Experiment gives Cd2Nb2O7 (cubic, romeite type, Fd-3m, Z = 8) a unit cell volume of 1116 Å³. Experiment gives TlYS2 (alpha-NaFeO2 type, R-3m, hexagonal axes, Z = 3) a unit cell volume of 317.6 Å³. Experiment gives Dy(CrGe)6 (P6/mmm, 13 atoms per cell, neutron diffraction) a unit cell volume of 190.8 Å³. Experiments find that C10H24BrN2NaO5 (C2, 86 atoms per cell, 293 K, diffraction) has a unit cell volume of 764.2 Å³. Experiment gives V (Im-3m, 2 atoms per cell, 298 K, diffraction) a unit cell volume of 27.66 Å³. Experiments find that CaAs2H4O8 (P-1, 30 atoms per cell, diffraction) has a unit cell volume of 329.6 Å³. Experiments find that CeNi10P4 (Pnma, 60 atoms per cell, 293 K, diffraction) has a unit cell volume of 750.1 Å³. Experiments find that KNa2 (C14 Laves (MgZn2 type), P63/mmc, 12 atoms per cell) has a unit cell volume of 599.7 Å³. Experiment gives GdNiIn2 (Cmcm, Z = 4) a unit cell volume of 332 Å³. Experiment gives Tb (α, hcp, P63/mmc, 2 atoms per cell, 298 K) a unit cell volume of 64.12 Å³. Experiment gives HgCr2Se4 (cubic spinel, Fd-3m, 56 atoms per cell, 300 K, X-ray diffraction) a unit cell volume of 1238 Å³. Experiments find that UH6C2O9 (P21/c, 72 atoms per cell, diffraction) has a unit cell volume of 877.1 Å³. Experiment gives LaInAg2 (Fm-3m, Z = 4, diffraction) a unit cell volume of 366.4 Å³. Experiment gives SiC (4H, P63mc, Z = 4, 108 K, CBED HOLZ line positions) a unit cell volume of 83.16 Å³. Experiment gives K4Ti2H2O5F8 (C2/c, Z = 4, diffraction) a unit cell volume of 1210 Å³. Experiment gives HoAl3(BO3)4 (R32, hexagonal axes, 60 atoms per cell, single crystal, 100 K, single-crystal X-ray diffraction) a unit cell volume of 539.9 Å³.